Q: What does r2SCAN meta-GGA give for NaPrMn₂O₆ (space group Pmn2₁)?
A: The formation energy is -2.46 eV per atom.

Task: estimate the HSE06 hybrid DFT result for Ca₂BeN₂ (space group I4/mmm).
Answer: calculated band gap 2.02 eV

Q: What does r2SCAN+rVV10 give for ordered Ga₀.₅Al₀.₅Se (space group R3m)?
A: The hole mass in the heaviest direction is 2.13 mₑ, the holes' distance to the next band at their edge is 1.04 eV, the electrons' least distance to the next band, among the states near their edge is 0.77 eV, the holes' least distance to the next band, among the states near their edge is 0.96 eV, the distance from the electrons' edge to the other spin's is 0.00 eV and the distance from the holes' edge to the other spin's is 0.00 eV.

Task: estimate the r2SCAN+rVV10 result for Ba₃P₁₄ (space group Pm).
Answer: formation energy -0.54 eV per atom

Experiment gives Ge2Sb2Te5 (phase not stated) a density of 6.15 g/cm³ (approximate).
Task: estimate the rev-vdW-DF2 result for Ge₂Sb₂Te₅ (space group P3m1).
Answer: density 6.23 g/cm³

Task: estimate the GW (G₀W₀@PBE) result for HfSSe (space group P3m1).
Answer: calculated band gap 1.28 eV

Experiment gives ZrH (P42/mmc) a volume of 13.01 Å³/atom (diffraction).
Task: estimate the r2SCAN meta-GGA result for ZrH (space group Pnma).
Answer: volume 13.0 Å³ per atom

Q: What does r2SCAN meta-GGA give for Cu₃S₄ (space group P-3m1)?
A: The volume is 17.0 Å³ per atom.